Within r²SCAN, Mo3Si4 in I4/mmm, tetragonal is found to have a lattice constant a of 3.184 Å and a lattice constant c of 18.88 Å.
Within r²SCAN+rVV10, Li2MnBr6 in R-3, rhombohedral is found to have a shear modulus of 11 GPa and a Young's modulus of 27 GPa.
Within HSE06, Cu3In3O8 in P21/c is found to have a calculated least direct gap of 2.04 eV.
Within r²SCAN+rVV10 with HSE06 band edges, P-3m1 HfS2(0001) covered by I-42d AgGaTe2(101) is found to have a valence offset (film less substrate) of 1.52 eV and a conduction offset (film less substrate) of 0.73 eV.
HfTiSSe3 in C2/m was studied in HSE06+D3, where its volume equals 23.2 Å³/atom.
barium monosilicide (BaSi) in Cmcm, orthorhombic was studied in WC (remark: doubtful), where its mean Fermi velocity equals 3.207 10⁵ m/s.
NaCaFeAmO6 in F-43m, cubic was studied in HSE06, where its sizes of the largest moments within atomic spheres (Fe) equals 3.82 μB, its sizes of the largest moments within atomic spheres (Am) equals 3.60 μB and its sizes of the largest moments within atomic spheres (O) equals 0.10 μB.
Sc3Co2Si7 in Cmmm was studied in r²SCAN, where its mean Bader basin volume (Sc) equals 10.7 Å³, its mean Bader basin volume (Co) equals 15.4 Å³ and its mean Bader basin volume (Si) equals 16.4 Å³.
BaSrMnO4 in I4mm (at 300 K) was studied in r²SCAN+U, where its lattice thermal conductivity within one 100 nm grain (a) equals 5.7 W/(m K), its lattice thermal conductivity within one 100 nm grain (b) equals 5.7 W/(m K) and its lattice thermal conductivity within one 100 nm grain (c) equals 2.2 W/(m K).
Within r²SCAN, OsSn in P213, cubic is found to have a shear modulus of 80.7 GPa and a Young's modulus of 212 GPa.
CsLiBa2Th4N3F13 in Cmmm, orthorhombic was studied in r²SCAN+rVV10, where its shear modulus equals 48 GPa and its Young's modulus equals 124 GPa.
P63/mmc MoTe2(0001) covered by P-3m1 SrMg2Sb2(0001) was studied in r²SCAN+rVV10 with HSE06 band edges, where its valence offset (film less substrate) equals 1.05 eV and its conduction offset (film less substrate) equals 1.14 eV.
the Ga2Al3P5 (11-20) surface in R3m, rhombohedral (5.8 Å film) was studied in HSE06, where its surface electron affinity equals 4.89 eV.
Within SevenNet-0 (machine-learned potential), NbRuMo4 in Cmmm, orthorhombic (remark: without LO-TO splitting) is found to have a top optical phonon of 210 cm-1.
The (001) face of magnesium hydroxyfluoride (Mg(OH)F) in Pnma, orthorhombic (top layer H, then a half layer of F, O and 2 Mg) was studied in r²SCAN, where its outer atoms move out from slab middle (H) equals -0.01 Å.
Within r²SCAN+U+rVV10, Cs3FeCl5 in I4/mcm is found to have a site moments (Fe) of 3.48 μB.
Within r²SCAN+rVV10, Pbam Y4C5(100) on F-43m CdSe(110) is found to have a shortest distance across of 2.34 Å and an interface dipole of -1.17 eV.
Within r²SCAN+rVV10, KNa2CuBr4 in Cmcm is found to have a quadrupole coupling size (Na) of 0.916 MHz, a highest NQR line (Na) of 0.460 MHz, a field gradient Vzz (Cu) of -0.99 ×10²¹ V/m², a field gradient's asymmetry (Cu) of 0.31, a quadrupole coupling size (Cu) of 5.26 MHz and a highest NQR line (Cu) of 2.67 MHz.
Hole transport in Tl2TeBr6 in P4/mnc, tetragonal was studied in r²SCAN+SOC, where its highest power factor over relaxation time (300 K) equals 14 ×10¹⁰ W/(m K² s), its highest power factor over relaxation time (600 K) equals 17 ×10¹⁰ W/(m K² s) and its highest power factor over relaxation time (900 K) equals 16 ×10¹⁰ W/(m K² s).
Within HSE06, Ba2Rh3O8 in C2/m, monoclinic is found to have a calculated band gap of 1.56 eV.
Within rVV10, PtSe2Cl6 in P-1, triclinic is found to have a lowest optical phonon at the zone centre (negative if imaginary) of 45.24 cm⁻¹.
Within LDA+U, copper stannate (CuSnO3) in Pnma, orthorhombic is found to have a largest spin moment on one atom of 0.747 μB.
Within r²SCAN+rVV10 with HSE06 band edges, the Se(Te) defect in Cu2Al2Te3Se in C2, monoclinic (site 4c at 0.25 0.74 0.76, in the growth that favours it most) is found to have a formation energy with Fermi level at valence band top (charge 0) of 0.05 eV, a formation energy with Fermi level at valence band top (charge -1) of 2.62 eV and a formation energy with Fermi level at valence band top (charge -2) of 4.29 eV.
AlC2 in P6/mmm, hexagonal (on the lattice of AlB2) was studied in HISS (remark: without LO-TO splitting), where its top optical phonon equals 372 cm-1.
Within r²SCAN shifted to the HSE06 gap+SOC, CsNI in C2/m is found to have a refractive index at 589 nm (nearly perpendicular to the bc plane) of 1.59, a refractive index at 589 nm (along b) of 1.62 and a refractive index at 589 nm (at 5° from c) of 1.65.
TlBiHgCl6 in P-31c, trigonal was studied in r²SCAN+rVV10, where its field gradient Vzz (Tl) equals 0.113 ×10²¹ V/m², its field gradient's asymmetry (Tl) equals 0.00, its field gradient Vzz (Bi) equals 1.65 ×10²¹ V/m², its field gradient's asymmetry (Bi) equals 0.00, its quadrupole coupling size (Bi) equals 16.8 MHz and its highest NQR line (Bi) equals 2.81 MHz.
Within r²SCAN+rVV10, LiSn2BrCl4 in C2/m is found to have an electron mass (along b) of 0.37 m_e, an electron mass (at 15° from [101]) of 0.39 m_e and an electron mass (at 5° from [10−1]) of 1.1 m_e.
P2/c InTaO4(010) on Cmcm Ca3VN3(100) was studied in r²SCAN+rVV10, where its work of separation equals 1.56 J/m², its shortest distance across equals 2.17 Å and its interface dipole equals 2.56 eV.
tetragonal tungsten bronze K2YNb5O15 was studied in r²SCAN, where its nearest neighbours (Nb–O) equals 1.90 Å, its nearest neighbours (Y–O) equals 2.54 Å and its nearest neighbours (K–O) equals 2.79 Å.
BaCu2S2 in I41/amd, tetragonal was studied in r²SCAN, where its volume equals 25.0 Å³/atom. As measured, BaCu2S2 (Pnma) has a volume of 19.51 Å³/atom (diffraction).
Ag2GeS3 in P21/c, monoclinic was studied in r²SCAN, at 300 K with vibrations, where its volume at 300 K with vibrations by r2SCAN equals 22.70 Å³ per atom. When Ag2GeS3 (Cmc21) is measured, the volume is 22.06 Å³/atom (diffraction).
Within r²SCAN, sodalite (Na4Al3Si3O12Cl) (remark: signs depend on the cell's orientation) is found to have an ions' part of the Pockels coefficient (r41) of 0.14 pm/V.